Calculated properties

Rb2SnCl6 (space group Fm-3m) by r2SCAN+rVV10 → average volume per atom 27.9 Å³ per atom; vs experiment: volume = 28.94 Å³/atom (diffraction)
Hf2HgSrO6 (space group R32) by r2SCAN+rVV10 → density ρ 9.29 g/cm3, formation energy with respect to competing phases 55 meV/atom, atomization energy per atom 6.38 eV/atom
CoFe3P4 (space group Pmc21) by DFT-r2SCAN → density ρ 6.45 g/cm3, formation energy with respect to competing phases 12 meV/atom, atomization energy per atom 4.48 eV/atom, total density of states (TDOS) at E_F 0.18 per eV per atom
SnSSe, sheet, two layers, turned 180°, S over Se by HSE03 (remark: doubtful) → ionization energy 6.08 eV
TaSnSe4 (space group P2/m), sheet, 1 layer by PET-OMat-S (machine-learned potential) (remark: doubtful: it includes the strain energy of another functional's geometry) → energy of cleavage -0.07 J/m²
SmTlTe2 (space group R-3m) by DFT-HSE06 (remark: 4f levels left out) → calculated energy band gap 0.92 eV
Mn3CoMg2O6 (space group C2/m) by r2SCAN+U → largest site-resolved magnetic moment 4.23 μ_B, saturation magnetic polarisation J_s 0.00 T, energy change from FM to the most stable non-FM ordering -58 meV per magnetic atom
CsSbS2 (space group P21/c) by r2SCAN+rVV10 → energy liberated on incorporation of O2 4.71 eV per molecule, first-step O2 uptake by mass 5.0 %